ZrSiC2 [R3m, no. 160] by DFT (PBE) → volume 13.5 Å³ per atom
Li6AuZn [Fm-3m, no. 225] by DFT (r2SCAN) → volume 15.9 Å³ per atom
SrPd2Ge2 [I4/mmm, no. 139] by DFT (PBEsol) → logarithmic mean energy of the phonons that couple 9.0 meV, London penetration depth without defects 48 nm, coherence length without defects 190 nm, spread of the superconducting gap over the Fermi surface 61 %, product of λ and the phonons' mean square energy 112 meV²
Ac2FeAlO6 [P4/mbm, no. 127] by r2SCAN+U → largest atomic moment 3.91 μB, magnetisation 0.00 T, lead of parallel spins over the best other order -196 meV per magnetic atom
Pt2In2Pb [P63/mmc, no. 194] by DFT (r2SCAN) → net moment 0.00 μB per atom
SrSnGe [P-6m2, no. 187] by DFT (PBE) → volume 30.3 Å³ per atom
ordered Cd0.5Zn0.5S [P-4m2, no. 115], (001) in-plane biaxial strain of -3% by Stillinger-Weber (force field) → volume 21.4 Å³ per atom
NaBiSn2Te4 [Cmmm, no. 65] by r2SCAN+rVV10 → net moment 0.00 μB per atom
Ca(OH)2·H2O [Pmm2, no. 25] by r2SCAN+D3 → net moment 0.00 μB per atom
(331) Ra2Ir surface [Fm-3m, no. 225] by r2SCAN+rVV10 → surface energy 0.52 J/m²
Cs3Ba2Pa3O11 [P4/mmm] by DFT (r2SCAN) → density 7.03 g/cm³, energy above competing phases 74 meV/atom, cohesive energy 6.18 eV/atom
SrZrN2 [R-3m, no. 166] by DFT (r2SCAN) → energy of formation -1.56 eV per atom
(001) Mn2AlSb surface [P21, no. 4], 9.9 Å thick film by revPBE → work function 3.82 eV
rubidium beryllium fluoroborate [R32, no. 155] by hybrid DFT (HSE06) → calculated least direct gap 7.73 eV, density 2.88 g/cm³, energy above competing phases -37 meV/atom [measured: optical gap = 8.18 eV (UV absorption edge)]
Hg3Al2S2Br4 [P-1, no. 2] by the Bethe-Salpeter equation (on r2SCAN's bands) → binding energy of the lowest singlet exciton by the Bethe-Salpeter equation 0.441 eV, height of the first bright exciton above the lowest singlet 0.000 meV, separation of the lowest singlet from the first that isn't dark 0.000 meV, total oscillator strength of the first bright exciton 5.81 per nm³, best-polarised oscillator strength of the first bright exciton 17.4 per nm³, height of the lowest singlet exciton above the lowest triplet 613.5 meV
GaTeCl [P63mc, no. 186] by r2SCAN+D4 → energy of formation -0.85 eV per atom
Bi7O5F11 [C2, no. 5] by r2SCAN+rVV10 → density 8.69 g/cm³, energy above competing phases -5 meV/atom, cohesive energy 4.07 eV/atom
NaTlBi2 [P4/mmm, no. 123] by PET-OMAD → rise of pressure for each kelvin at fixed volume and 300 K by a learned potential 2.90 MPa/K
β-tin [I41/amd, no. 141], 3 GPa by DFT (PBEsol) → lattice constant a 5.736 Å, lattice constant c 3.114 Å, density 7.694 g/cm³, mean distance to the nearest neighbour 2.972 Å, shortest distance from Sn to its first shell of neighbours 2.972 Å, longest distance from Sn to its first shell of neighbours 3.114 Å [measured: Sn (beta, tetragonal, I41/amd) at ambient pressure: a = 5.831, c = 3.182 Å; Sn (white tin (β, body-centred tetragonal), I41/amd) at ambient pressure: density = 7.3 g/cm³]
manganese tetrafluoride [I41md, no. 109] by r2SCAN+U → density 3.81 g/cm³, energy above competing phases -114 meV/atom
LaYbIn4 [P-6m2] by DFT (PBE) → net moment 0.00 μB per atom
AgAl2SbTe2 [I-4m2] by r2SCAN+rVV10 → volume 29.9 Å³ per atom
Fe2CoSi [R-3m, no. 166] by DFT (r2SCAN) → largest atomic moment 2.90 μB, magnetisation 1.50 T, size of the spin polarisation at Fermi level 39 %, lead of parallel spins over the best other order 131.1 meV per magnetic atom [measured: Fe2CoSi (F-43m): saturation moment per atom = 1.22 μB (polycrystal, 5 K, SQUID magnetometry at 5 T)]
(11-20) LiGaAsI surface [R3m, no. 160], 8.3 Å thick film by DFT (PBE) → surface energy 0.32 J/m²